Calculations on Pd2B (Pnnm) (-0.8% uniaxial strain along [010]) with DFT-PBEsol yield an atomic volume of 12 Å³/atom. When unstrained Pd2B (Pnnm) is measured, the volume is 12.47 Å³/atom (diffraction).

Calculations on wurtzite-stannite Ag₂ZnSiS₄ with DFT (r2SCAN) yield a frequency of the most intense IR-active phonon of 472 1/cm, an intensity of the strongest infrared line of 570 km/mol, a sum of IR intensities of 2472 km/mol and a frequency of the highest polar LO mode of 549 1/cm.

With DFT (r2SCAN), we obtain for SrZn₂N₂ (P3̄m1, #164) an average Sr Bader charge of 1.43 e, an average Zn Bader charge of 0.92 e and an average N Bader charge of -1.64 e.

With DFT (r2SCAN), we obtain for RuCoCuAl (P4mm, #99) an elastic constant C12 of 181.3 GPa, an elastic constant C13 of 166.2 GPa, an elastic constant C33 of 252.6 GPa, an elastic constant C44 of 146.0 GPa, a maximum local spin moment of 1.405 Bohr magnetons and a ν (Hill average) of 0.316.

With r2SCAN+rVV10 with HSE06 band edges, we obtain for a tin-on-selenium antisite (Sn_Se) in β-SnSe (Cmcm, #63) (remark: By its imaginary polar vibration the perfect crystal would distort at 0 K, and these numbers are for the undistorted form) a d_FC (hole capture, initial charge state -1) of 0.15 eV, an average phonon energy ⟨ħω⟩ for hole trapping at a defect of charge -1 of 13 meV and a lower limit of the Huang-Rhys parameter for hole capture at q = -1 of 11.4.

Calculations on Ca4GeP4 (P42/nmc) (at 600 K) with DFT (r2SCAN) yield an a-axis phonon thermal conductivity κ_ph of 2.1 W m⁻¹ K⁻¹, a lattice thermal conductivity along the b axis of 2.1 W m⁻¹ K⁻¹ and a c-axis phonon thermal conductivity k_ph of 1.8 W m⁻¹ K⁻¹.

Calculations on Pd₂PtSn₂ (100) (Cmc2₁, #36) (4.3 Å film) with DFT-PBEsol yield a surface energy γ of 1.2 J/m2.

With r2SCAN shifted to the HSE06 gap, we obtain for K₃PaSi₂O₈ (P3̄m1, #164) an ordinary refractive index at 589 nm of 1.69 and a n_c(589 nm) of 1.70.

With derived from HSE06, and from the study of a defect (r2SCAN+rVV10, against HSE06's band edges, with one trapped carrier's self-interaction removed), we obtain for a substitutional germanium impurity at the arsenic site (Ge_As) in Bi₇As₉O₂₄ (P1, #1) an energy separation between the dopant's acceptor level and the closer band edge of 1.55 eV.

Calculations on CuAlGeTe₄ (I4̄, #82) (at 300 K) with r2SCAN+rVV10 yield an intragranular κ_lat along the a axis (grain size 100 nm) of 3.1 W m⁻¹ K⁻¹, a κ_L along b in a single 100 nm grain of 3.1 W m⁻¹ K⁻¹ and a single-grain lattice thermal conductivity κ_l (c axis, 100 nm grain) of 2.7 W m⁻¹ K⁻¹.

Calculations on LiLaYTiO₅Cl (P4/nmm, #129) with hybrid DFT (HSE06) yield a calculated band gap of 3.3 eV.

With the study of a defect (r2SCAN, against HSE06's band edges), we obtain for interstitial Cu in BaSi2O5 (Pnma) a defect formation energy E_f (E_F at midgap, most favorable chemical potentials) of 1.85 eV and a formation energy of interstitial Cu at mid-gap, referenced to elemental Cu of 1.85 eV.

With DFT (r2SCAN), we obtain for NiRu₃As₄ (Pm, #6) an absorption cross section per particle volume (C_abs/V) for a small sphere immersed in water, 400 to 700 nm of 11 μm²/μm³ and an absorption cross section per particle volume (C_abs/V) for a small sphere immersed in water, 700 to 1350 nm of 4.4 μm²/μm³.

Calculations on chalcopyrite CuBS₂ with r2SCAN+rVV10 yield a calculated band gap of 1.9 eV. When CuBS2 (I-42d) is measured, the band gap is 3.61 eV (powder, UV-Vis diffuse reflectance).

Calculations on Al₅As₃S₃ (Pmm2, #25) with DFT (r2SCAN) yield an E above hull of 25 meV per atom, a cohesion energy of 4.10 eV/atom and a density ρ of 3.01 g/cc.

With DFT (r2SCAN), we obtain for LaY₂Mg (Immm, #71) a V_zz(La) of -6.26 ×10²¹ V/m², an EFG asymmetry parameter η at the La site of 0.09, a La quadrupolar coupling constant C_Q (absolute value) of 31.2 MHz, a highest ν_NQR(La) of 6.68 MHz, a V_zz(Y) of -4.07 ×10²¹ V/m² and an EFG asymmetry parameter η at the Y site of 0.39.

With LAK, we obtain for the neutral tin vacancy (V_Sn) in Ti₄InSnC₂ (P6̄m2, #187) (32-atom cell, from the pure elements) (remark: doubtful: it includes the strain energy of another functional's geometry) a ΔE_f of 1.3 eV.

Calculations on Ni₂V₄O₉ (Cc, #9) with r2SCAN+U shifted to the HSE06 gap yield a static refractive index n(0) of 2.81, a high-frequency relative permittivity of 7.89, a refractive index at 589 nm of 2.87, an optical anisotropy Δn in the long-wavelength limit of 0.054, a double refraction for 589 nm light of 0.322 and an energy at which direct absorption first reaches 1 per micrometre of 1.63 eV.

Calculations on t-Se (+3% uniaxial strain along [0001]) with r2SCANh yield a calculated minimum direct band gap of 1.353 eV. Measurements on unstrained Se (P3221) find a smallest direct gap of 1.95 eV (at an unstated temperature).

Calculations on MnVSiO₄ (Imma, #74) with r2SCAN+U yield an atomic volume of 10 Å³/atom.

Calculations on a substitutional fluorine impurity at the selenium site (F_Se) in Sr₂GaAlSe₅ (Cmc2₁, #36) (site 4a at 0 0.28 0.02, in the growth that favours it most) with r2SCAN+rVV10 with HSE06 band edges yield a formation energy in the +1 charge state with the Fermi level at the valence band maximum of -0.37 eV, a formation energy in the 0 charge state with the Fermi level at the valence band maximum of 1.87 eV and a formation energy in the -1 charge state with the Fermi level at the valence band maximum of 4.67 eV.

Calculations on CsKLiCl3 (Cmcm) with hybrid DFT (HSE06) yield a calculated band gap of 6.5 eV.

Calculations on Rh5AuGa4 (P4/mmm) with DFT (r2SCAN) yield an atomic volume of 14 Å³/atom.

Calculations on Bi4GeS7 (Cm) with HSE06+SOC yield a Seebeck coefficient S of the undoped material at 300 K along the principal axis of lowest conductivity of -179 μV/K, a Seebeck coefficient S of the undoped material at 600 K along the principal axis of lowest conductivity of 51 μV/K and a Seebeck coefficient S of the undoped material at 900 K along the principal axis of lowest conductivity of 91 μV/K.